Task: estimate the r²SCAN result for K2Sn(SO4)2 [R-3m].
Answer: volume 13.8 Å³ per atom

Task: estimate the HSE06 result for Pb2CaSnTe4 [P2/m].
Answer: computed smallest direct gap 0.811 eV

Task: estimate the r²SCAN result for Y₂CaS₃ [#71].
Answer: interband ε2 (0.5 eV) 12, interband ε2 (0.75 eV) 22, interband ε2 (1 eV) 8.7, interband ε2 (1.25 eV) 3.2, interband ε2 (1.5 eV) 1.7 and interband ε2 (2 eV) 0.94

Task: estimate the r²SCAN result for TaSbO₅ [#15] (at 300 K).
Answer: lattice thermal conductivity (a) 8.1 W/(m K), lattice thermal conductivity (b) 3.6 W/(m K) and lattice thermal conductivity (c) 2.2 W/(m K)

Task: estimate the PBEsol result for AuZr [#129].
Answer: energy of formation -0.58 eV per atom

Task: estimate the PBEsol result for SnNbZr [#139].
Answer: bulk modulus 136 GPa

Q: What does r²SCAN give for B2 TlSm?
A: The shear modulus is 19.0 GPa, the Young's modulus is 51.6 GPa, the Poisson ratio is 0.36, the density is 10.4 g/cm³, the hydrostatic bulk modulus is 60.1 GPa and the universal anisotropy index is 3.5.

Q: What does RPA+ on r²SCAN's orbitals give for O vacancy diffusion in alumina (corundum, q = +2) (remark: not checked against measurements)?
A: The migration barrier (one hop, over the third shortest distance, 2.73 Å) is 1.92 eV.

Task: estimate the r²SCAN result for ordered Ge₀.₁₈₇₅Si₀.₈₁₂₅ [#1] (remark: signs depend on the cell's orientation).
Answer: Pockels coefficient (r33) 0.02 pm/V, Pockels coefficient (r22) 0.01 pm/V, Pockels coefficient (r61) 0.01 pm/V, Pockels coefficient (r12) 0.01 pm/V, Pockels coefficient (r51) 0.00 pm/V and Pockels coefficient (r43) 0.00 pm/V

Task: estimate the r²SCAN result for InAu₄Ag₄ [#139].
Answer: states at Fermi level with spin-orbit coupling 0.27 per eV per atom

Q: What does PBE give for kagome Sn₂Fe₃ [#166]?
A: The net moment is 1.23 μB per atom.
Experiment gives it a net moment of 1.26 μB/atom (roughly, at 5 K, by magnetometry, on a single crystal).

Task: estimate the r²SCAN+U result for Ti₂Sr₂O₅ [#9].
Answer: electron density of states mass 0.72 m_e, effective density of conduction states at 300 K 1.5e+19 per cm³, distance to the next conduction band of its spin 0.12 eV, distance to the conduction bottom of the other spin 0.18 eV, hole mass 5.9 m_e and hole density of states mass 8.2 m_e

Q: What does r²SCAN give for IrBiAc₂O₈ [#2]?
A: The mean Bader charge (Bi) is 2.50 e, the mean Bader charge (Ac) is 2.35 e, the mean Bader charge (Ir) is 2.03 e and the mean Bader charge (O) is -1.15 e.

Task: estimate the r²SCAN+rVV10 result for amorphous Ge49Si8Te29Se14 (remark: a learned potential made the glass).
Answer: density 5.05 g/cm³

Q: What does r²SCAN+U shifted to the HSE06 gap give for Ni₂MgO₃ [#164]?
A: The refractive index at long wavelengths is 1.99, the electronic permittivity is 3.98, the refractive index at 589 nm is 2.04, the birefringence at long wavelengths is 0.000, the birefringence at 589 nm is 0.001 and the Abbe number is 32.

Task: estimate the r²SCAN result for Mo₅₄Ti₁₀W₆B₃₀ glass (at.%) (remark: a learned potential made the glass).
Answer: Kubo-Greenwood resistivity at 300 K 149 μΩ cm

Task: estimate the r²SCAN result for Cu₂BiLaO₂S₂ [#99].
Answer: rms displacement at 298 K (O, c) 0.095 Å, rms displacement at 298 K (O, perpendicular to c) 0.081 Å, rms displacement at 298 K (S, c) 0.098 Å and rms displacement at 298 K (S, perpendicular to c) 0.098 Å

Q: What does LDA give for Na3AlF6 [P21/c]?
A: The energy of formation is -3.35 eV per atom.
In the lab, it shows a formation enthalpy of -758 kcal/mol (298 K).

Task: estimate the r²SCAN result for Hf4ZnP [I422].
Answer: nearest neighbours (Zn–P) 2.63 Å and nearest neighbours (Hf–Zn) 2.78 Å

Q: What does r²SCAN give for ScLaSi [#129]?
A: The log moment slope with log volume is 0.47 and the hydrostatic bulk modulus is 64.7 GPa.

Q: What does HSE06 give for PtLi₂C₆ [#166]?
A: The computed least direct gap is 5.15 eV and the density is 3.31 g/cm³.

Q: What does SevenNet-0 (machine-learned potential) give for L12 CrPd3 [Pm-3m] (remark: not the ground state; without LO-TO splitting)?
A: The top optical phonon is 175 cm⁻¹.

Task: estimate the r²SCAN with spin–orbit coupling result for Ni₂MgH₃ [#64] (remark: The undoped crystal's own electrons and holes change the coefficient by 10 μV/K or more up to 10²⁰ per cm³ at 300 K, up to 10²¹ at 600 K and up to 10²¹ at 900 K, and the second set's often at heavier doping and lower temperature too. Those values hang on the overlap, and on giving electrons and holes the same relaxation time. r2SCAN can close a real gap).
Answer: undoped conductivity over relaxation time (a, 300 K) 410 ×10¹⁸ per Ω m s, undoped conductivity over relaxation time (a, 600 K) 410 ×10¹⁸ per Ω m s, undoped conductivity over relaxation time (a, 900 K) 410 ×10¹⁸ per Ω m s, undoped conductivity over relaxation time (b, 300 K) 230 ×10¹⁸ per Ω m s, undoped conductivity over relaxation time (b, 600 K) 220 ×10¹⁸ per Ω m s and undoped conductivity over relaxation time (b, 900 K) 200 ×10¹⁸ per Ω m s

Task: estimate the r²SCAN+rVV10 result for Pt(110) grown on V₃Ge(110).
Answer: work of separation 7.18 J/m², shortest distance across 2.39 Å and contact potential 1.66 eV